First-principles data

r2SCAN+rVV10 predicts that non-crystalline Ga$_7$Sb$_{17}$Se$_{76}$ (remark: a learned potential made the glass) has a vibrational entropy at 300 K of 5.26 k_B per atom and a zero-point energy of 23.7 meV/atom.
r²SCAN predicts that ScPd$_2$In$_2$ [R-3m] has an energy above hull of 94 meV/atom, a cohesive energy of 4.06 eV/atom, a states at Fermi level of 0.32 per eV per atom, an unenhanced Sommerfeld coefficient of 3.80 mJ/(mol K²) and a density of 8.70 g/cm³.
r2SCAN, harmonic gives ordered Zr$_{0.25}$Ti$_{0.75}$N [Cmmm] a ratio of the lowest phonon gap's upper edge to its lower (1 if there is no gap) by r2SCAN of 1.45, a zero-point energy by r2SCAN of 68.7 meV per atom and a vibrational entropy at 298 K by r2SCAN of 33.6 J/(mol K).
r²SCAN predicts that Y$_3$ZrZn$_4$ [P4/mmm] has an energy above hull of 21 meV/atom, a cohesive energy of 3.34 eV/atom, a states at Fermi level of 0.75 per eV per atom, an unenhanced Sommerfeld coefficient of 14.16 mJ/(mol K²) and a density of 5.99 g/cm³.
PBEsol+DMFT predicts that Fe$_2$CrCSn [P4/mmm] (+2% equibiaxial strain in (001)) has an electronic heat capacity coefficient γ of 68.35 mJ/(mol K²).
r²SCAN predicts that Mn2Co3Ga [P-3m1] has an isochoric heat capacity (50 K) of 18.0 J/(mol K), an isochoric heat capacity (100 K) of 71.4 J/(mol K), an isochoric heat capacity (200 K) of 121.2 J/(mol K), an isochoric heat capacity (298 K) of 135.6 J/(mol K), an isochoric heat capacity (600 K) of 145.8 J/(mol K) and an isochoric heat capacity (1000 K) of 148.2 J/(mol K).
r²SCAN gives RuPt2 [P-3m1] a lowest optical phonon at the zone centre (negative if imaginary) of 75.54 cm⁻¹, a mean linear thermal expansion coefficient at 300 K of 8.645 10⁻⁶/K, a thermal expansion coefficient across the c axis at 300 K of 9.110 10⁻⁶/K, a thermal expansion coefficient along the c axis at 300 K of 7.715 10⁻⁶/K, a mean Grüneisen parameter at 300 K of 2.688 and a heat capacity at constant pressure at 300 K of 76.11 J/(mol K).
r²SCAN predicts that ordered ZnGe$_{0.5}$Si$_{0.5}$N$_2$ [I-4] has a vibrational entropy (50 K) of 2.4 J/(mol K), a vibrational entropy (100 K) of 12.4 J/(mol K), a vibrational entropy (200 K) of 37.2 J/(mol K), a vibrational entropy (298 K) of 60.4 J/(mol K), a vibrational entropy (600 K) of 115.2 J/(mol K) and a vibrational entropy (1000 K) of 162.4 J/(mol K).
r²SCAN gives V$_{12}$WSi$_3$ [Pmmm] an energy above hull of 22 meV/atom, a cohesive energy of 5.25 eV/atom, a states at Fermi level of 0.93 per eV per atom, an unenhanced Sommerfeld coefficient of 35.2 mJ/(mol K²), a density of 6.96 g/cm³ and a formation energy with spin-orbit coupling of -0.377 eV/atom.
Measurements on CoSi (P213) find a Sommerfeld coefficient of 1 mJ/(mol K²) (at a low temperature, from the heat capacity, on a single crystal). r2SCAN+DMFT at 600 K with a fixed double counting, paramagnetic gives CoSi [P2$_1$/c] (double counting: fixed, bands: r2scan, kelvin: 600) a paramagnet's gap by DMFT of 0.0 eV, a mass enhancement by DMFT of 1.23, an electronic heat capacity coefficient γ by DMFT, per formula unit of 0.6 mJ/(mol K²), a paramagnet's largest lasting local moment along one axis by DMFT of 0.03 μB and a largest instantaneous local moment along one axis by DMFT of 1.28 μB.
r2SCAN+rVV10 gives Rb$_2$Cd$_3$SiAs$_4$ [Cm] an energy above hull of 69 meV/atom, a cohesive energy of 2.63 eV/atom, a states at Fermi level of 0.10 per eV per atom, an unenhanced Sommerfeld coefficient of 2.4 mJ/(mol K²) and a density of 5.05 g/cm³.
r²SCAN gives YZr$_2$Nb [P4/mmm] an energy above hull of 140 meV/atom, a cohesive energy of 5.34 eV/atom, a states at Fermi level of 1.17 per eV per atom, an unenhanced Sommerfeld coefficient of 11.00 mJ/(mol K²) and a density of 6.28 g/cm³.
PBEsol+DMFT gives Ti$_2$TaIn [P4/mmm] an electronic heat capacity coefficient γ of 9.964 mJ/(mol K²).
r²SCAN predicts that CGaMn2Y [Cmcm] has an energy above hull of 58 meV/atom, a cohesive energy of 4.56 eV/atom, a states at Fermi level of 0.32 per eV per atom, an unenhanced Sommerfeld coefficient of 3.80 mJ/(mol K²) and a density of 6.11 g/cm³.
PBEsol+DMFT gives a (001) slab of WCo$_8$ [I4/mmm] (3.5 Å thick) an electronic heat capacity coefficient γ of 193.86 mJ/(mol K²).
r²SCAN gives LaRuAl [Pnma] an energy above hull of 66 meV/atom, a cohesive energy of 5.11 eV/atom, a states at Fermi level of 0.63 per eV per atom, an unenhanced Sommerfeld coefficient of 4.44 mJ/(mol K²) and a density of 7.18 g/cm³.